Calculated properties

compound, space group, case, method, remark, theoretical band gap [eV], lab value
NbRuCoGa, "F-43m, #216", on the lattice of NbRuCoAl, HSE, -, 0.00, -
FeSbO4 (iron antimonate), "Cmmm, #65", -, PBEsol+DMFT, -, 2.38, -
InGa2S4, Pm, -, BEEF-vdW, -, 0.00, -
CdPb3Ga4O10, "P1, #1", -, HSE, -, 3.32, -
ZnInSbTe, "R3m, #160", -, HSE, -, 1.02, -
cristobalite-type boron arsenate, -, -, DD-r2SCANH with spin-orbit coupling, -, 9.02, -
HoN (holmium nitride), "Fm-3m, #225", on the r2SCAN structure, mTASK, 4f levels left out, 1.08, "HoN (Fm-3m): smallest direct gap 1.48 eV (film, optical spectroscopy)"
K2Hg3Sn2S8, "Aea2, #41", -, GGA-PBEsol, -, 1.29, "band gap 2.39 eV (α, orthorhombic)"
Sr5Nb4O15, P-3c1, -, HSE, -, 4.47, "band gap 4.04 eV (powder, diffuse reflectance onset)"
CrB-type YSi, Cmcm, -1.5% biaxial strain in the (100) plane, PBEsol+SOC, -, 0.00, "unstrained YSi (Cmcm): band gap 0 eV (metallic, no gap)"
Na2LaHoTe4, "P2/m, #10", -, HSE, 4f levels left out, 1.89, -
Bi4CrSi5O18, "Pm, #6", -, HSE, -, 3.82, -